DFT results

HSE06 run on UK3O4 (space group P2/c) finished: theoretical direct band gap = 3.72 eV
r²SCAN run on In2SiTe (space group I-42d) finished: volume per atom = 31.9 Å³/atom
r²SCAN + SOC run on NiV12 (space group R-3m) finished: orbital moment per Ni atom (M ∥ c) = 0.024 Bohr magnetons, orbital magnetic moment of nickel with spins along the a axis = 0.010 Bohr magnetons
r²SCAN+rVV10 run on ZnSb2Te (space group R3m) finished: layer exfoliation energy = 28.9 meV/Å^2, exfoliation energy E_exf = 112 meV/atom, vacuum level difference between the two sides of the monolayer = 1.53 eV, layer thickness d (between outermost atomic centres) = 5.09 Å
r²SCAN+rVV10 with HSE06 band edges run on Bi2AgSe3Cl (space group P2_1/m), O_Cl, growth conditions most conducive to defect formation finished: defect formation enthalpy with the Fermi energy at midgap = 1.34 eV
r²SCAN run on In3CoLa4 (space group P4/mmm) finished: ratio of absorption cross-section to particle volume for a small sphere suspended in water at wavelengths of 400 to 700 nm = 16 μm²/μm³, ratio of absorption cross-section to particle volume for a small sphere suspended in water at wavelengths of 700 to 1350 nm = 5.1 μm²/μm³
r²SCAN run on Ag4CuPd7 (space group P-3m1) finished: Pd 4d contribution to N(E_F) in states per eV per Pd atom = 1.02, Cu 3d contribution to N(E_F) in states per eV per Cu atom = 0.13, Ag 4d contribution to N(E_F) in states per eV per Ag atom = 0.059
PBEsol run on In6PBi4Sb (space group P3m1) finished: softest optical mode frequency at q = 0 (negative if unstable) = 16.97 1/cm
PBEsol+SOC run on InZn2 (space group Cmcm) finished: DOS near E_F (about ±0.2 eV) = 0.320 states/eV per atom
r²SCAN run on Cs2PbO6H6 (space group R-3) finished: electron DOS mass m_de = 0.57 m0, effective conduction band density of states (300 K) = 1.1e+19 per cm³, energy separation between the two lowest conduction bands = 3.89 eV, hole effective mass m_p* = 6.3 m0, m_h* (DOS) = 12 m0, effective DOS N_v (T = 300 K) = 1.1e+21 per cm³
EAM (force field) run on Au2Pt2Mo (space group P-3m1), uniaxial [1-100] strain of -1% finished: softest optical mode frequency at q = 0 (negative if unstable) = 27.97 1/cm
HSE06 run on Zn2TeSe (space group Cm), N_Se, site 2a: 0.18 0 0.05 finished: (-/0) level relative to the valence band maximum = 0.05 eV, (-/0) level's depth below the conduction band minimum = 2.05 eV
r²SCAN run on Bi2IrSc6 (space group P-62m) finished: Sc 3d contribution to N(E_F) in states per eV per Sc atom = 0.73, Ir 5d contribution to N(E_F) in states per eV per Ir atom = 0.26, Bi 6s contribution to N(E_F) in states per eV per Bi atom = 0.005, Bi 6p contribution to N(E_F) in states per eV per Bi atom = 0.056
r²SCAN + SOC run on AuCo8 (space group I4/mmm) finished: spin contribution to the magnetization = 1.66 T
r²SCAN+rVV10 with HSE06 band edges run on R-3m CaCN2(01-12) on Fm-3m PbTe(110) finished: VBO (film relative to the substrate) = -1.23 eV
r²SCAN+rVV10 run on In2S3 (space group Cc) finished: hydrostatic pressure coefficient of the energy gap = -14.6 meV/GPa, theoretical derivative of the band gap with respect to ln V = 0.42 eV, theoretical a_V (lowest direct gap) = 0.42 eV, bulk modulus under hydrostatic loading = 28.8 GPa [measured: In2S3 (I41/amd): bulk modulus 57 GPa (powder, 300 K, synchrotron X-ray diffraction in a diamond anvil cell); In2S3 (spinel, Fd-3m): pressure slope of the gap 76 meV/GPa (298 K, indirect gap, optical absorption)]
r²SCAN run on GaB3N3P (space group R3m) finished: electron effective mass m* = 0.45 m0
vdW-DF2 run on BaLu2Ag3 (space group P4/mmm) finished: formation energy from the elements = -0.32 eV per atom
HSE06 run on RbK3H4 (space group I4/mmm) finished: theoretical band gap = 4.14 eV
PBEsol run on Ni4MoV (space group Pmmn) finished: DOS near E_F (about ±0.4 eV) = 0.775 states/eV per atom
r²SCAN run on NbSbO5 (space group Cc), neutral V_O finished: vacancy-induced change in total magnetic moment = 0.00 Bohr magnetons
PET-OMAD-S (machine-learned potential) run on Cd4SnTe5 (space group Immm) finished: softest optical mode frequency at q = 0 (negative if unstable) = 33.35 1/cm
r²SCAN+rVV10 run on C10H7ClN4O7 (space group P-1) finished: theoretical band gap = 2.79 eV
r²SCAN run on VZrGe (space group I4/mmm) finished: fractional change in magnetic moment per fractional change in volume = 3.97, bulk modulus under hydrostatic loading = 132 GPa
r²SCAN run on SnAl2O4 (space group Ama2) finished: weight fraction released as O2 in the first step = 6.8 %
HSE06 run on Ir2Ti3Hf3 (space group R32) finished: volume per atom = 17.5 Å³/atom
r²SCAN run on SrC2 (space group C2/m) finished: electron effective mass m* = 0.54 m0
r²SCAN+U run on AlCo2NaF8 (space group P2/m) finished: distance to the convex hull = 35 meV/atom, ρ_calc = 3.86 g/cc
r²SCAN + SOC run on Ga2GeO5 (space group Cmcm), electron transport finished: S at carrier concentration 1e+18 cm⁻³ and T = 900 K = -474 μV/K, S at carrier concentration 1e+19 cm⁻³ and T = 900 K = -280 μV/K, S at carrier concentration 1e+20 cm⁻³ and T = 900 K = -112 μV/K
r²SCAN + SOC run on BaSrMgAsP (space group Cmc21), holes finished: peak relaxation-time-normalized power factor at room temperature = 6.5 ×10¹⁰ W/(m K² s), peak relaxation-time-normalized power factor at 600 K = 18 ×10¹⁰ W/(m K² s), peak relaxation-time-normalized power factor at 900 K = 28 ×10¹⁰ W/(m K² s)
r²SCAN run on Y2ScGa (space group P4/mmm) finished: average Bader volume of Y = 21.7 Å³, average Bader volume of Sc = 26.8 Å³, average Bader volume of Ga = 31.5 Å³
r²SCAN run on AuAg2Sr3 (space group Cmmm) finished: real permittivity ε′ at 633 nm = -0.50, imaginary part of the dielectric constant at a wavelength of 633 nm = 7.8